Crystal  Symmetry  System  Theory  Remark  Result  lab value
Ca1 Mg1 Mo2 O8  I-4m2, No. 119  -  r²SCAN  -  mass density 3.88 g/cm^3  -
As16 P2 S15 Si15  P1, No. 1  -  rev-vdW-DF2  -  mass density 3.28 g/cm^3; signed distance to the hull of all other phases (positive above) 103 meV atom⁻¹  -
TiVMoSnS8  P2/m  -  r²SCAN+D3(BJ)  -  mass density 4.016 g/cm^3; mean distance to the closest neighbouring atom 2.424 Å; lattice constant a 6.129 Å; b 3.392 Å; cell parameter along the c axis 11.34 Å; lattice parameter β (conventional cell) 90.00 °  -
B1 N3 Zr4  Pm-3m, No. 221  -  r²SCAN  -  mass density 6.87 g/cm^3; signed distance to the hull of all other phases (positive above) 21 meV atom⁻¹; cohesive energy (E_coh) 7.08 eV per atom; DOS at the Fermi level 0.30 per eV per atom  -
MnNbCl6  P-31c  -  r²SCAN+U+rVV10  -  mass density 2.97 g/cm^3; signed distance to the hull of all other phases (positive above) 42 meV atom⁻¹  -
Co1 F6 Sn1  R-3, No. 148  -  GGA-PBEsol  -  mass density 4.452 g/cm^3; mean distance to the closest neighbouring atom 1.992 Å; cell parameter along the c axis 13.77 Å; average of the 6 shortest interatomic distances from the Sn site 1.989 Å  a = 5.211, c = 13.933 Å (diffraction)
Ni1 Rh4 Ti5  P4/mmm, No. 123  -  r²SCAN  elastically unstable  mass density 8.13 g/cm^3  -
a-Zn0.6Sn0.32Al0.08O1.36  -  -  r²SCAN+rVV10  a learned potential made the glass  ρ 5.79 g/cm^3  -
La1 Zn4  I4/mmm, No. 139  -  GGA-PBEsol  -  mass density 7.246 g/cm^3; mean distance to the closest neighbouring atom 2.559 Å; lattice constant a 6.197 Å; cell parameter along the c axis 4.779 Å; average of the 10 shortest interatomic distances from the Zn site 2.895 Å  -
a-Ag0.18Te0.82  -  -  r²SCAN+rVV10  a learned potential made the glass  ρ 6.46 g/cm^3  -
NaSr2SbS4  Cm  -  r²SCAN+rVV10  -  mass density 3.54 g/cm^3; signed distance to the hull of all other phases (positive above) 10 meV atom⁻¹; cohesive energy (E_coh) 4.16 eV per atom  -
a-Al0.63Hf0.22Ti0.1La0.05O1.66  -  -  r²SCAN+rVV10  a learned potential made the glass  ρ 5.123 g/cm^3; Young's modulus 141.426 GPa; average cation coordination number 5.185; average bond length 1.951 Å; formation energy relative to the pure elements -3.384 eV per atom  -
Be4 N4 Zr1  C2/c, No. 15  -  r²SCAN  -  mass density 3.92 g/cm^3; signed distance to the hull of all other phases (positive above) 94 meV atom⁻¹; cohesive energy (E_coh) 5.73 eV per atom  -
amorphous hafnium silicon yttrium oxynitride (Si/(Hf+Si+Y) = 0.26, Y/(Hf+Si+Y) = 0.12, N/(N+O) = 0.4)  -  -  r²SCAN+rVV10  a learned potential made the glass  ρ 7.714 g/cm^3; Young's modulus 145.862 GPa; average cation coordination number 5.493; average bond length 2.082 Å; formation energy relative to the pure elements -2.707 eV per atom  -
a-Sn0.74In0.15Zn0.11O1.81  -  -  r²SCAN+rVV10  a learned potential made the glass  ρ 6.57 g/cm^3  -
La1 Lu2 N3  P63/mmc, No. 194  -  r²SCAN  -  mass density 10.02 g/cm^3; cohesive energy (E_coh) 6.32 eV per atom  -
N3 Ti1 W1  Imm2, No. 44  -  r²SCAN  -  mass density 8.34 g/cm^3; cohesive energy (E_coh) 6.37 eV per atom; DOS at the Fermi level 0.26 per eV per atom  -
Mg1 Nb2 Si1  Fmm2, No. 42  -  r²SCAN  -  mass density 5.53 g/cm^3; cohesive energy (E_coh) 5.19 eV per atom; DOS at the Fermi level 0.571 per eV per atom  -
amorphous Ni78Hf17Ca5  -  -  r²SCAN  a learned potential made the glass  ρ 9.944 g/cm^3; formation energy relative to the pure elements -0.194 eV per atom  -
Cu3 S1 Te2  Cmcm, No. 63  -  HSE  -  mass density 6.05 g/cm^3; signed distance to the hull of all other phases (positive above) 17 meV atom⁻¹  -
BaTi2Bi2  I4/mmm  -  GGA-PBEsol  -  mass density 7.83 g/cm^3; signed distance to the hull of all other phases (positive above) 123 meV atom⁻¹; DOS at the Fermi level 1.21 per eV per atom  -
hexagonal U3O8  -  spin polarization neglected  r²SCAN+U  -  mass density 8.45 g/cm^3; DOS at the Fermi level 1.55 per eV per atom  U3O8 (Amm2): density 8.3 g/cm³ (298 K)
B2 Ga3 Ir6 Sn2  P-62m, No. 189  -  r²SCAN  -  mass density 13.72 g/cm^3; signed distance to the hull of all other phases (positive above) -39 meV atom⁻¹; cohesive energy (E_coh) 5.81 eV per atom; DOS at the Fermi level 0.25 per eV per atom  -
Ta2AsTe  P-6m2  -  r²SCAN  -  mass density 12.13 g/cm^3; signed distance to the hull of all other phases (positive above) 285 meV atom⁻¹; cohesive energy (E_coh) 5.49 eV per atom; DOS at the Fermi level 0.57 per eV per atom  -